Computed values

Q: What does HSE06 hybrid DFT give for triclinic La3AuS6 (P-1)?
A: The theoretical band gap is 1.69 eV.

Task: estimate the r2SCAN+rVV10 result for monoclinic EuSn5I12 (C2/m).
Answer: sizes of spin moments (with spin-orbit coupling, Eu) 6.89 μB and net spin moment (with spin-orbit coupling) 6.98 μB per formula unit

Task: estimate the r2SCAN+rVV10 shifted to the HSE06 gap result for fibrous red P (P-1).
Answer: theoretical onset above band gap 0.17 eV, onset of direct absorption at 10 per μm 2.81 eV, direct absorption at 589 nm 0.00 per μm and efficiency of an ideal solar cell 0.5 μm thick by direct absorption 11.7 %

Task: estimate the r2SCAN meta-GGA result for monoclinic ordered CaHf0.5Zr0.5N2 (P2/m) (T/K = 600).
Answer: cubic forces at classical thermal displacements percent of harmonic 16, four phonon percent of heat carrying phonons scattering 14 and tunnelling percent of conductivity 11

Task: estimate the DFT-LDA result for Zn4InPbSi2As8 (Amm2) (+2% uniaxial strain along [010], other dimensions held).
Answer: density of states within about 0.4 eV of the Fermi level 0.318 states/eV per atom

Q: What does r2SCAN meta-GGA give for tetragonal Rh4Ir5 (I4/mmm)?
A: The states at the Fermi level per eV per atom of its element (Rh 4d) is 0.84 and the states at the Fermi level per eV per atom of its element (Ir 5d) is 0.94.

Task: estimate the r2SCAN meta-GGA result for tetragonal Ga4Pb (I4/m) (at the lattice parameters of Al4Pb) (remark: without LO-TO splitting).
Answer: highest zone-center phonon 154 cm⁻¹

Q: What does r2SCAN+rVV10 with HSE06 band edges give for a cubic La(111) contact on Zr2N2S(0001) (remark: this method failed a lab check: a barrier's change between two metals on one substrate)?
A: The electron barrier is -0.30 eV and the hole barrier is 1.74 eV.

As measured, unstrained Zn2SiO4 (willemite) has a refractive index of 1.691 (natural mineral).
Q: What does r2SCAN+D3(BJ)-ATM give for zinc silicate-III (-1% biaxial strain parallel to (010))?
A: The mean electronic relative permittivity is 3.011 and the long-wavelength refractive index (mean over directions) is 1.735.

Task: estimate the r2SCAN meta-GGA result for monoclinic LiUO2(BO3) (P21/c).
Answer: rms displacement along one axis at 0 K (Li) 0.087 Å, rms displacement along one axis at 0 K (U) 0.028 Å, rms displacement along one axis at 0 K (B) 0.053 Å and rms displacement along one axis at 0 K (O) 0.062 Å

Q: What does r2SCAN+rVV10 give for a trigonal Th2PaAuAs2(01-13) slab (P-3m1)?
A: The work function is 3.33 eV.

Task: estimate the r2SCAN+U result for monoclinic CaCrF5 (P21/c).
Answer: electron density of states mass 4.3 m_e, effective density of conduction states at 300 K 2.2e+20 per cm³, distance to the next conduction band of its spin 0.00 eV, distance to the conduction bottom of the other spin 1.37 eV, hole mass 23 m_e and hole density of states mass 9.1 m_e

Task: estimate the DFT (PBEsol) result for the (11-20) surface of Ni4Be3Si2 (R-3m) (no spin).
Answer: work function 5.05 eV

Task: estimate the r2SCAN+rVV10 result for orthorhombic CsPdUS3 (Cmcm).
Answer: largest spin moment within a sphere 1.44 μB

Task: estimate the r2SCAN meta-GGA result for rhombohedral CaAg2Au4Ge (R-3m).
Answer: colour CIELAB (L*) 86, colour CIELAB (a*) 3, colour CIELAB (b*) -2 and colour CIELAB (C*) 4

Q: What does r2SCAN+rVV10 give for orthorhombic BaAgAmSe3 (Cmcm)?
A: The formation energy is -1.65 eV per atom.

Task: estimate the r2SCAN meta-GGA result for B2 TiRu (Pm-3m) (uniaxially strained by +1.5% along [111], zero transverse strain).
Answer: mean distance to the nearest neighbour 2.663 Å, shortest distance from Ru to its first shell of neighbours 2.663 Å and longest distance from Ru to its first shell of neighbours 2.698 Å

Task: estimate the r2SCAN+rVV10 result for the 193Ir Mössbauer spectrum of tetragonal Ba2IrInN (P4/mmm).
Answer: isomer shift against Ir metal (Ir) 1.67 mm/s

In the lab, CuO (C2/c) shows a volume of 10.11 Å³/atom (diffraction).
Q: What does r2SCAN+U give for cubic cupric oxide (CuO) (Pm-3m)?
A: The volume is 9.9 Å³ per atom.

Task: estimate the r2SCAN meta-GGA result for orthorhombic Pr2Ni2Sn (Immm).
Answer: states at Fermi level with spin-orbit coupling 0.67 per eV per atom

Task: estimate the r2SCAN meta-GGA result for monoclinic Y8CoZn2 (C2/m) (remark: metallic, and in good metals electrons carry most of the heat).
Answer: bulk over shear modulus 2.18, longitudinal sound speed 4.00 km/s, transverse sound speed 2.14 km/s, mean sound speed 2.39 km/s, Debye temperature 238 K and minimum lattice thermal conductivity 0.52 W/(m K)

Task: estimate the PET-OMAD-S (machine-learned potential) result for monoclinic ordered ZnS0.5Se0.25Te0.25 (Cm).
Answer: lowest optical phonon at the zone centre (negative if imaginary) 46.32 cm⁻¹

Q: What does r2SCAN with HSE06 band edges give for a Te-on-S antisite (TeS) in monoclinic LaCuTeS (P21/c) (in the growth regime where the defect forms most readily)?
A: The formation energy with Fermi level in mid gap is 0.61 eV.

Q: What does DFT (PBEsol) give for a neutral Hf vacancy (next to 1 N and 2 O) in Hf4NO (P-1) (36-atom cell, from the pure elements)?
A: The formation energy is 3.37 eV.